r²SCAN run on RuSe2 (Pa-3, #205), excess electron self-trapped as a small polaron (remark: no self-trapped carrier was found) finished: trapping energy = 0.00 eV
HSE06 run on C11H11ClFeSi (Cc, #9) finished: computed lowest direct bandgap = 5.03 eV, computed band gap with SOC = 5.01 eV
r²SCAN run on Mg3Au (P-3c1, #165) finished: volume = 19.9 Å³ per atom; vs measured: volume 19.73 Å³/atom (diffraction)
r²SCAN+rVV10 run on BaSrCu2 (P63mc, #186) finished: density of states at the Fermi energy = 0.46 per eV per atom
HSEsol run on tetragonal MoB, uniaxial strain ε = +2% along [001] finished: volume = 10.1 Å³ per atom; vs measured: unstrained MoB (I41/amd): volume 10.23 Å³/atom (diffraction)
r²SCAN run on Ti4Ni15Cu (P4/mmm, #123) finished: Cu magnetic moment = 0.06 μ_B
r²SCAN run on Cd2Re2O7 (Fd-3m) (remark: With all its spins parallel, the crystal lies 4.4 meV per spin above this order in r2SCAN, which is far more than in the model. So its spins don't follow the model, and none of these values can be relied on) finished: average rhenium spin moment with its induced spin polarisation included = 1.76 μ_B
r²SCAN with HSE06 band edges run on Ba2ZnMoO6 (Fm-3m), Zn on Ba's site, in the growth that favours it most finished: energy of formation for net charge +2 with the electron chemical potential at the VBM = 1.30 eV, energy of formation for net charge +1 with the electron chemical potential at the VBM = 1.94 eV, energy of formation for net charge 0 with the electron chemical potential at the VBM = 2.89 eV, energy of formation for net charge -1 with the electron chemical potential at the VBM = 6.55 eV, energy of formation for net charge -2 with the electron chemical potential at the VBM = 10.35 eV
r²SCAN run on LaRuIrSi2 (I-4m2, #119) finished: modulus of rigidity (G) = 96.3 GPa, E = 235 GPa, Poisson's ratio (μ) = 0.22, crystallographic density D_x = 9.13 g/cm^3, modulus of hydrostatic compression = 135 GPa, universal anisotropy = 0.40
r²SCAN+rVV10 shifted to the HSE06 gap run on C12H8CdN2O3S2 (P-1, #2) finished: RI at 589 nm (almost normal to the bc plane) = 1.73, index of refraction at 589 nm along a principal axis tilted 30° from b = 2.04, 589 nm refractive index for polarization 15° off the c-axis = 2.28
r²SCAN+rVV10 run on C4Cl3CoO4Si (R3, #146), +1.5% uniaxial deformation along [11-20], cell otherwise fixed finished: elastic strain energy = 0.208 meV atom⁻¹, uniaxial stress (tension positive) = 0.229 GPa
r²SCAN+SOC run on CdIrF6 (R-3) finished: magnetocrystalline anisotropy constant = -20.5 MJ/m³, magneto-crystalline anisotropy energy E_MCA = -14 meV per magnetic atom, spin contribution to the magnetization = 0.10 T